DFT results

Within r2SCAN+rVV10 with HSE06 band edges, P63/mmc Pt2Si3(0001) on C2/m Al2O3(100) (remark: this method failed a lab check: a barrier's change between two metals on one substrate) is found to have an electron barrier height of 2.54 eV and a hole barrier height of 4.09 eV.
The (010) facet of orthorhombic Zr<sub>2</sub>Cr<sub>4</sub>Si<sub>5</sub> (Ibam) (top layer Si, then Cr) was studied in r²SCAN, where its Cr magnetic moment (topmost sites, within atomic spheres) equals 2.70 μ_B.
Within r²SCAN, V<sub>P</sub><sup>0</sup> in monoclinic ZnTa<sub>2</sub>(P<sub>2</sub>O<sub>7</sub>)<sub>3</sub> (P2<sub>1</sub>/c) (site 4e at 0.18 0.6 0.34, P-rich) is found to have an energy of formation with atoms fixed at their unrelaxed positions of 16.18 eV and a variation of the total magnetic moment of 1 μ_B.
Within optB88-vdW, L10 TiAl (-1% uniaxial strain along [001]) is found to have a minimum optical phonon frequency ω<sub>min</sub> at the Γ point (imaginary modes negative) of 261.6 1/cm.
tetragonal SrPd<sub>2</sub>AsP (I4/mmm) was studied in r²SCAN, where its reflectance at 450 nm equals 35 %, its reflectance at 550 nm equals 47 %, its reflectance at 633 nm equals 48 % and its reflectance at 650 nm equals 49 %.
rhombohedral RbIrS<sub>2</sub> (R3m) was studied in HSE06, where its computed direct band gap equals 2.45 eV, its computed band-gap energy (incl. SOC) equals 2.31 eV and its computed direct band gap with SOC equals 2.41 eV.
CaAu2Si2 (I4/mmm) was studied in r²SCAN, where its V/N equals 18.9 Å^3/atom. Experimentally, it has a volume of 18.70 Å³/atom (diffraction).
Within PBEsol, V<sub>Ba</sub><sup>0</sup> in rhombohedral BaSrZn<sub>2</sub> (R3m) (28-atom cell) is found to have a near-Fermi-level density of states (DOS, window half-width ≈ 0.4 eV) of 0.896 states/eV per atom.
A random substitutional alloy of InGaO<sub>3</sub> (R-3c) was studied in HSE06, where its computed band-gap energy (incl. SOC) equals 3.29 eV, its computed direct band gap equals 3.53 eV and its computed band-gap bowing equals 1.55 eV. Experiment gives undoped InGaO3 (β-Ga2O3 type, C2/m) a band gap of 3.3 eV (approximate).
Within r2SCAN+rVV10 with HSE06 band edges, matlockite-type CaHBr(001) deposited on tetragonal CuGaSe<sub>2</sub>(101), lattice match 2 is found to have a valence band step from the substrate to the film of -1.93 eV and a conduction band step from the substrate to the film of 1.86 eV.
Within r2SCAN+rVV10, La2YZrO (P4/mmm) is found to have a (ρλ)_max (worst transport axis) of 22.0 ×10⁻¹⁶ Ω m².
Within rev-vdW-DF2, hexagonal Y<sub>3</sub>IrAl<sub>3</sub>SnGe (P-6) (+1.5% uniaxial strain along [11-20]) is found to have a near-Fermi-level density of states (DOS, window half-width ≈ 0.2 eV) of 0.261 states/eV per atom.
Within r2SCAN+U+rVV10, the (10-2) facet of monoclinic Na<sub>2</sub>CuF<sub>4</sub> (P2<sub>1</sub>/c) is found to have an E<sub>vac</sub> − E<sub>VBM</sub> of 6.28 eV.
Within r²SCAN, monoclinic NaTl<sub>2</sub>AsO<sub>4</sub> (P2<sub>1</sub>/m) is found to have a principal EFG component V<sub>zz</sub> at the Na site of 0.40 ×10²¹ V/m², an asymmetry parameter η of the Na EFG tensor of 0.98, a modulus of the sodium nuclear quadrupole coupling e²Qq/h of 1.02 MHz, a maximum sodium nuclear quadrupole resonance (NQR) frequency of 0.584 MHz, a principal EFG component V<sub>zz</sub> at the As site of -1.29 ×10²¹ V/m² and an asymmetry parameter η of the As EFG tensor of 0.30.
fluorite TbO<sub>2</sub> (Fm-3m) (4f electrons in the valence) was studied in PBE+U, where its Tb spin magnetic moment m<sub>s</sub> equals 6.18 μ_B. When it is measured, the ordered moment is 6.25 μB (for Tb).
tetragonal NbMo<sub>4</sub>Cr (P4/mmm) was studied in r²SCAN, where its principal EFG component V<sub>zz</sub> at the Nb site equals 1.76 ×10²¹ V/m², its asymmetry parameter η of the Nb EFG tensor equals 0.00, its modulus of the niobium nuclear quadrupole coupling e²Qq/h equals 13.6 MHz, its maximum niobium nuclear quadrupole resonance (NQR) frequency equals 2.27 MHz, its principal EFG component V<sub>zz</sub> at the Cr site equals -1.95 ×10²¹ V/m² and its asymmetry parameter η of the Cr EFG tensor equals 0.00.